[HSE06] β-AlAgO2, -0.5% (001) biaxial strain: theoretical band gap = 2.4 eV [measured: unstrained AlAgO2 (Pna21): band gap = 2.95 eV (powder)]
[r2SCAN] Pd8Ti2Sc in C2/m, no. 12: quadrupole coupling size (Ti) = 3.61 MHz, highest NQR line (Ti) = 0.699 MHz
[r²SCAN with spin–orbit coupling] C10H14CuIS2 in C2/m, holes (remark: The holes are so heavy that they may hop rather than move in bands, which the calculation assumes): Seebeck coefficient at 900 K (doping 1e+18 per cm³) = 757 μV/K, Seebeck coefficient at 900 K (doping 1e+19 per cm³) = 559 μV/K, Seebeck coefficient at 900 K (doping 1e+20 per cm³) = 360 μV/K, Seebeck coefficient at 900 K (doping 1e+21 per cm³) = 160 μV/K
[r²SCAN+rVV10 and r²SCAN] BaSr2As2 in P-3m1: electron Frohlich coupling = 1.85, electron polaron binding = 37 meV, electron polaron mass = 0.98 m_e, mean longitudinal polar phonon = 20 meV
[r2SCAN] HgSrO2 in R-3m, no. 166: rms displacement along one axis at 298 K (Sr) = 0.110 Å, rms displacement along one axis at 298 K (Hg) = 0.118 Å, rms displacement along one axis at 298 K (O) = 0.123 Å
[r2SCAN] Pd4Ag2Au5 in P-1: elastic constant (C24) = -12.2 GPa, elastic constant (C25) = -6.1 GPa, elastic constant (C26) = -3.8 GPa, elastic constant (C34) = 6.5 GPa, elastic constant (C35) = 13.5 GPa, elastic constant (C36) = -11.1 GPa
[PBEsol] RuSc6Te2 in P-62m, no. 189: volume = 21 Å³ per atom
[r2SCAN] Ru2CeSi2 in I4/mmm, no. 139: plasma frequency = 3.32 eV, rms Fermi velocity = 3.32 ×10⁵ m/s, resistivity times mean free path = 17.8 ×10⁻¹⁶ Ω m², lowest plasma frequency = 2.68 eV, highest plasma frequency = 4.32 eV, resistivity times mean free path along best axis = 11.2 ×10⁻¹⁶ Ω m²
[r2SCAN] InZnPSe in R3m, no. 160: bulk modulus = 65 GPa
[r²SCAN with spin–orbit coupling] elpasolite Cs2NaLaBr6 in Fm-3m: valence spin splitting = 0.00 meV, valence spin splitting coefficient α = 0.00 eV Å, conduction spin splitting = 0.00 meV, conduction spin splitting coefficient α = 0.00 eV Å
[r2SCAN] IrF4 in Fdd2, no. 43: energy above hull = 0.0 meV/atom, cohesive energy = 3.71 eV/atom, density = 6.96 g/cm³, formation energy with spin-orbit coupling = -1.618 eV/atom, cohesive energy with spin-orbit coupling = 3.60 eV/atom
[r²SCAN+SOC] CaPb4Te5 in I4/mmm, no. 139: theoretical band gap = 0.4 eV